According to HSE, TiCs6S4 (P6_3mc) has a calculated smallest direct gap of 0.74 eV. At the r2SCAN+rVV10 level, IrPbLi2Br8 (P2/m) shows a net magnetization of 0.00 Bohr magnetons per atom. At the r²SCAN level, Ir2RuCo2 (P-3m1) shows a spectral reflectance R(λ) at 450 nm of 72 %, a spectral reflectance R(λ) at 550 nm of 73 %, a spectral reflectance R(λ) at 633 nm of 74 % and a spectral reflectance R(λ) at 650 nm of 74 %. According to r²SCAN, ScRhPtIn (I-4m2) has an imaginary part of the interband dielectric function at 3 eV of 12 and an imaginary part of the interband dielectric function at 5 eV of 11. At the GGA-PBEsol level, Nb4CN3 (P3m1) shows a B0 of 327 GPa. At the r2SCAN+rVV10 level, I41/amd Sn(110) on P63/mmc MoS2(0001) (remark: this method failed a lab check: work of separation) shows a work of separation (WoS) of 0.383 J/m^2. At the r2SCAN+rVV10 with HSE06 band edges level, the tetragonal YSi2(001)/monoclinic HfO2(111) contact (remark: this method failed a lab check: a barrier's change between two metals on one substrate) shows an electron injection barrier of 1.49 eV and a hole injection barrier of 4.17 eV. At the r2SCAN with HSE06 band edges level, N on S's site in Cu3AsS4 (I-42m) (in the growth that favours it most) (remark: further charges may be stable) shows a defect formation energy at the valence band maximum (q = -1) of 3.47 eV. According to r²SCAN, CaCu4Sb2 (P42/mnm) has a length of lattice vector a of 7.849 Å, a unit-cell edge length c of 4.124 Å, a ρ of 7.031 g/cc, a mean nearest-neighbour distance of 2.650 Å and a mean bond length at the Sb site for 6-fold coordination of 2.648 Å. According to r²SCAN, ruthenium arsenide (Pnma) has an elastic stiffness constant C44 of 98.9 GPa, an elastic stiffness constant C55 of 78.2 GPa and an elastic stiffness constant C66 of 96.8 GPa. At the r2SCAN+U level, WYO4 (Cmmm) (remark: without LO-TO splitting) shows a highest optical phonon frequency at Γ of 828 cm-1. At the r²SCAN level, MnCrZr (Imma) shows a 4d-projected electron count per Zr site in the occupied bands of 3.2, an occupied Zr 4d band center relative to the Fermi level of -1.76 eV, a 3d-projected electron count per Cr site in the occupied bands of 5.0, an occupied Cr 3d band center relative to the Fermi level of -2.10 eV, a 3d-projected electron count per Mn site in the occupied bands of 5.7 and an occupied Mn 3d band center relative to the Fermi level of -2.70 eV. According to r2SCAN+rVV10, Si3Te2Se (P-3m1) has a ρ of 5.14 g/cc, an energy relative to competing phases of 399 meV per atom, an E_coh per atom of 3.47 eV atom⁻¹ and a density of states at the Fermi energy of 0.12 per eV per atom. At the r2SCAN+rVV10 level, Cs3Pu3SbS8 (R-3m) shows a DOS at the Fermi level (SOC included) of 0.74 per eV per atom. According to r²SCAN, LiCaN (Pnma) has a ΔHf of -0.78 eV atom⁻¹. As measured, LiCaN (Pnma) has a formation enthalpy of -217 kJ/mol, or -0.749 eV/atom (powder, high-temperature oxide melt drop solution calorimetry). At the r2SCAN+rVV10 level, amorphous SbTeSe (atomic ratio Sb:Te:Se = 27:35:38) (remark: a learned potential made the glass; this method failed its lab check; its conductivities tend to be low) shows a harmonic (Allen-Feldman) thermal conductivity at 600 K of 0.165 W m-1 K-1. According to HSE, a N substitutional on Te (N_{Te}) in ordered ZnTe0.5S0.5 (Cm) (at (0.43, 0, 0.79), Wyckoff 2a) has a (-/0) charge transition level above the VBM of 0.05 eV and a (-/0) charge transition level below the CBM of 2.06 eV. According to HSE, C12H7FO3 (P-1) has a calculated energy gap of 3.44 eV. According to r2SCAN with spin–orbit coupling, hole-type charge carriers in AuLaGe (P6_3mc) (remark: The undoped crystal's own electrons and holes change the coefficient by 10 μV/K or more up to 10²⁰ per cm³ at 300 K, up to 10²⁰ at 600 K and up to 10²¹ at 900 K, and the second set's often at heavier doping and lower temperature too. Those values, of which some even have their sign reversed, hang on the overlap, and on giving electrons and holes the same relaxation time. r2SCAN can close a real gap) has a peak thermoelectric power factor per relaxation time at 300 K of 0.95 ×10¹⁰ W/(m K² s) and a peak thermoelectric power factor per relaxation time at 900 K of 3.5 ×10¹⁰ W/(m K² s). According to r²SCAN, Gd3CuGeS7 (P63) has a Curie–Weiss temperature of -5.2 K. At the r²SCAN level, CuPtSr3 (P2_1/m) shows a spectral reflectance R(λ) at 450 nm of 38 %, a spectral reflectance R(λ) at 550 nm of 44 %, a spectral reflectance R(λ) at 633 nm of 47 % and a spectral reflectance R(λ) at 650 nm of 47 %. At the r2SCAN with spin–orbit coupling level, AgSrAs (P6_3/mmc) (remark: The undoped crystal's own electrons and holes change the coefficient by 10 μV/K or more up to 10¹⁸ per cm³ at 300 K, up to 10¹⁹ at 600 K and up to 10¹⁹ at 900 K, and the second set's often at heavier doping and lower temperature too. Those values, of which some even have their sign reversed, hang on the gap, and on giving electrons and holes the same relaxation time. r2SCAN usually makes a gap too narrow. HSE06 gives these bands a gap of 0.32 eV) shows a Seebeck coefficient Sa of the undoped material at 300 K of -118 μV/K, a Seebeck coefficient Sa of the undoped material at 600 K of -75 μV/K, a Seebeck coefficient Sa of the undoped material at 900 K of -42 μV/K, an intrinsic Seebeck coefficient along the c axis at 300 K of -79 μV/K and an intrinsic Seebeck coefficient along the c axis at 600 K of -41 μV/K. At the r²SCAN level, Ga2CuIr2CoHf2 (P-4m2) shows a ⟨q_Bader⟩(Hf) of 1.69 e, a ⟨q_Bader⟩(Co) of -0.21 e, a ⟨q_Bader⟩(Ir) of -1.78 e, a ⟨q_Bader⟩(Cu) of -0.24 e and a ⟨q_Bader⟩(Ga) of 0.31 e. At the r²SCAN level, TlTa3 (P4/mmm) (at 4.5 GPa) shows a lowest Γ-point phonon frequency excluding acoustic modes (imaginary reported as negative) of 113.3 cm-1. According to r²SCAN, InIr2Mg8 (C2/m) has a ρλ figure of merit along the worst transport axis of 25.2 ×10⁻¹⁶ Ω m². At the r²SCAN level, Cu6ZrY (Pmm2) shows a spectral reflectance R(λ) at 450 nm of 48 %, a spectral reflectance R(λ) at 550 nm of 51 %, a spectral reflectance R(λ) at 633 nm of 58 % and a spectral reflectance R(λ) at 650 nm of 58 %. According to r²SCAN, the Si 2p core level of Pt3Si (Pnma) (reference: silicon, in space group 227) has a binding energy with respect to EF of 100.21 eV, a chemical shift of the core level of 1.42 eV, an initial-state core-level shift of 1.48 eV and a screening contribution to the core-level shift of -0.06 eV. At the r²SCAN level, a (11-20) slab of InPtSc (P-62m) (top layer Sc, then 3 Pt) shows an E_vac − EF of 3.94 eV. According to r²SCAN, TiCr2Se4 (Cm) has an average volume per atom of 20.3 Å³ per atom. At the r²SCAN level, CsAsTeO6 (P312) shows a conduction-band density-of-states effective mass of 0.56 m_e, a CB effective density of states at 300 K of 1.1e+19 per cm³, an energy distance from the lowest conduction band to the next of 2.20 eV, a hole effective mass mh* of 6.0 m_e, a DOS effective mass m*_DOS (holes) of 7.1 m_e and a NV (300 K) of 4.8e+20 per cm³. At the HISS level, PtTe (P6_3/mmc) shows a calculated energy gap of 0.00 eV. As measured, PtTe (R-3m) has a band gap of 0 eV (a metal, no gap). At the GAM level, GaHg2CuSe2S2 (Cm) ((2,2) superlattice) shows a ΔHf of -0.21 eV atom⁻¹.